Calculated properties

orthorhombic NaCu3O2 in #72 was studied in HSE, where its calculated direct gap E_g^dir equals 2.31 eV. Within HSE06+D3, orthorhombic HfNCl in #59 is found to have a calculated direct gap E_g^dir of 3.29 eV, a D_calc of 6.74 g/cm^3 and an energy relative to the most stable decomposition products of 49 meV per atom. As measured, HfNCl (R-3m) has a smallest direct gap of 4.0 eV (powder, optical spectroscopy). Within HSE, BaHCl in P4/nmm is found to have a calculated direct gap E_g^dir of 4.44 eV. LuOCl in Pmmn was studied in HSE, where its calculated direct gap E_g^dir equals 6.69 eV and its D_calc equals 5.43 g/cm^3. monoclinic AgFe3Se5 in #8 was studied in HSE, where its calculated direct gap E_g^dir equals 1.35 eV. orthorhombic AlVO4 in #35 was studied in HSE, where its calculated direct gap E_g^dir equals 3.07 eV. monoclinic Rb2TlLuF6 in #4 was studied in HSE, where its calculated direct gap E_g^dir equals 5.87 eV, its D_calc equals 5.35 g/cm^3 and its energy relative to the most stable decomposition products equals 29 meV per atom. Within HSE, hexagonal ZnWN2 in #186 is found to have a calculated direct gap E_g^dir of 1.90 eV, a D_calc of 10.97 g/cm^3 and an energy relative to the most stable decomposition products of 4 meV per atom.